First-principles data

At the DFT-r2SCAN level, YRhTe in F-43m, cubic shows a mean electronic permittivity of 14.96. At the r²SCAN+rVV10 and r²SCAN level, BaAgPS4 in I-4, tetragonal shows a mean electronic permittivity of 4.60. As measured, Cu2O (Pn-3m) has an electronic permittivity of 6.46. According to DFT-r2SCAN, Cu2O in I41/amd, tetragonal has a mean electronic permittivity of 14.07. At the r²SCAN+rVV10 and r²SCAN level, ordered AgSn0.5Si0.5Te2 in Fmm2, orthorhombic shows a mean electronic permittivity of 12.91. According to DFT-r2SCAN, Cu2CdGeTeS3 in Cm, monoclinic has a mean electronic permittivity of 9.58.